NaCaInBr4 (space group Imma) by r²SCAN+rVV10 → E_hull 58 meV per atom, E_coh 3.36 eV per atom, ρ_calc 3.54 g/cc
AgMgGaTe3 (space group Cm) by r²SCAN+rVV10 → ρ_calc 5.17 g/cc, energy relative to competing phases 31 meV per atom, E_coh 3.10 eV per atom
Hf3Co2Au3 (space group P-62m) by vdW-DF-C09 → mean density of states in a window of roughly ±0.2 eV centred on E_F 0.597 states/eV per atom
Zr4InC2Te (space group P-6m2) by r²SCAN → bare intraband plasma frequency ħω_p 3.04 eV, minimum unscreened ħω_p over polarizations 1.83 eV, ħω of the lowest plasmon 17.70 eV, solar absorptivity of the opaque material 48 %, luminous transmittance of a 10 nm thick film 31 %, energy width ΔE of the hyperbolic window 0.00 eV
Ti2Co2Ag (space group Immm) by PET-OMat-S (machine-learned potential) → lowest Γ-point phonon frequency excluding acoustic modes (imaginary reported as negative) 83.48 cm⁻¹
NpI2Br2 (space group P2/m) by r²SCAN+rVV10 → mean energy of the filled bromine 4p states measured from the valence band edge -2.76 eV
Ba3Ag2Sb4 (space group C2/m) by SCAN+rVV10 → V/N 32.7 Å3/atom
CaLaGa4 (space group Imm2) by PBEsol → mean density of states in a window of roughly ±0.2 eV centred on E_F 0.509 states/eV per atom, shear modulus (VRH average) 35.35 GPa, modulus of elasticity (Hill average) 89.15 GPa, ν (Hill average) 0.261, longitudinal wave velocity of the polycrystalline aggregate 4.299 km s⁻¹, transverse sound velocity v_t of the polycrystalline aggregate 2.445 km s⁻¹
o-HfO2 (space group Pca21), nearest-neighbor Sr_{Hf}–Y_{Hf} pair by HSE06 (remark: the host may rearrange around Sr_Hf–Y_Hf(+2); shallow levels aren't counted) → highest stable charge state q_max 2 e
Am2Nb2O7 (space group Cmc21) by r²SCAN → O 2p orbital occupancy per atom 4.8, normalized first moment of the occupied O 2p projected density of states about E_F -5.54 eV
delafossite AgAlO2 (space group R-3m), at 6 GPa by r²SCAN+rVV10 → V/N 10.6 Å3/atom; vs experiment: AgAlO2 (P63/mmc) at ambient pressure: volume 11.09 Å³/atom (diffraction)
RuTaO5 (space group Cc) by r²SCAN+rVV10 → V/N 11.2 Å3/atom
Cd2Te3O8 (space group C2/c), temperature: 300 by Boltzmann equation in PET-MAD, on a structure that the potential relaxed and DFT didn't → mean lattice contribution to the thermal conductivity at 300 K with all elements monoisotopic (Boltzmann equation, machine-learnt potential) 1.20 W m-1 K-1, relative coherence contribution to the lattice thermal conductivity at 300 K (BTE, machine-learned potential) 28.85 %, fraction of the scattering of heat-carrying phonons arising from four-phonon (4ph) processes at 300 K in a Boltzmann transport calculation with a machine learning interatomic potential (MLIP) 17.1 %, phonon mean free path at which the normalized cumulative κ_L reaches 0.5 (BTE with an MLFF, T = 300 K) 10.3 nm
Mg3Ga4O9 (space group C2/m) by r²SCAN → total magnetic moment per atom 0.00 μ_B/atom
C13H8BrNO3S (space group P-1) by r²SCAN+rVV10 → average C Bader charge 0.05 e, average H Bader charge 0.11 e, average O Bader charge -0.73 e, average N Bader charge 0.35 e, average S Bader charge 0.32 e, average Br Bader charge -0.01 e
β-PbO2 by rSCAN → V/N 14.2 Å3/atom; vs experiment: volume 13.88 Å³/atom (diffraction)
YInI4 (space group C2/m) by TPSS → calculated energy gap 1.18 eV
Ba2FeRuO6 (space group Fm-3m) by r²SCAN+U → average phonon frequency of the Ba atoms 118 cm⁻¹, average phonon frequency of the Fe atoms 209 cm⁻¹, average phonon frequency of the Ru atoms 258 cm⁻¹, average phonon frequency of the O atoms 377 cm⁻¹
Cs2Pb2Po(CO3)F2 (space group P-6m2) by HSE06 → calculated energy gap 1.52 eV
Gd2Ti4O11 (space group C2/c), at 600 K by r²SCAN → size of cubic forces relative to harmonic forces in per cent for classical thermal motion 19, 4ph percentage of the scattering rate of heat-carrying modes 18, coherences' conductivity κ_C as a percentage of total lattice thermal conductivity 48
EuNiIn2 (space group Cmcm) by r²SCAN → avg. Bader vol. (Eu) 20.8 Å3, avg. Bader vol. (Ni) 18.0 Å3, avg. Bader vol. (In) 24.8 Å3
Cs3ThNp2Se6 (space group C2/m) by r²SCAN+rVV10 → resistivity–mean free path product along the worst axis 109 ×10⁻¹⁶ Ω m², transport spin polarisation 50 %
LiGa(NH2)4 (space group P21/c) by r²SCAN+rVV10 → E_hull 0.0 meV per atom, E_coh 3.52 eV per atom, ρ_calc 2.01 g/cc
SrCa3Hf4O12 (space group Pm) by r²SCAN → total magnetic moment per atom 0.00 μ_B/atom
CaZnCdGaAl (space group C2) by LDA (remark: doubtful: it includes the strain energy of another functional's geometry) → mixing energy relative to CaZn2GaAl and CaCd2GaAl in the Imm2 structure 22.11 meV per atom
W3TaN4 (space group Pm) by r²SCAN → V/N 12.0 Å3/atom
Li3AlSiO5 (space group Pna21) by r²SCAN → vibrational frequency with the highest IR intensity 833 cm⁻¹, absolute infrared intensity of the most intense band 609 km/mol, total integrated IR intensity 5746 km/mol, highest infrared-active longitudinal optical mode frequency 1096 cm⁻¹
LaYRh4In2 (space group P-6m2) by r²SCAN → bare intraband plasma frequency ħω_p 3.41 eV, minimum unscreened ħω_p over polarizations 2.91 eV, ħω of the lowest plasmon 11.63 eV, plasmonic figure of merit −ε′/ε″ at 633 nm 0.24, solar absorptivity of the opaque material 39 %, luminous transmittance of a 10 nm thick film 23 %
Na3LaNd2Te6 (space group C2/m) by r²SCAN+rVV10 shifted to the HSE06 gap → index of refraction at 589 nm for light polarized perpendicular to the ab-plane 2.82, refractive index along the b axis at 589 nm 3.09, RI at 589 nm (along a) 3.09
LaRuSb3 (space group Pbcm) by r²SCAN+rVV10 → resistivity–mean free path product along the worst axis 107 ×10⁻¹⁶ Ω m²
MnP-type NiSi (space group Pnma), dilute Ga solute by r²SCAN → ΔH_sol(Ga) -0.15 eV, enthalpy of solution of Ga at saturation 0.13 eV, volume change per Ga solute atom 1.9 Å3
CaHgI2 (space group R-3m), +1.5% biaxial strain in the (11-20) plane by r²SCAN → unit-cell parameter c 30.49 Å, ρ_calc 4.618 g/cc, average distance from each atom to its closest neighbor 3.403 Å, smallest first-neighbour distance of calcium 3.140 Å, longest Ca bond length in the first coordination shell 3.157 Å, relative change in the (11-20) interplanar spacing -0.534 %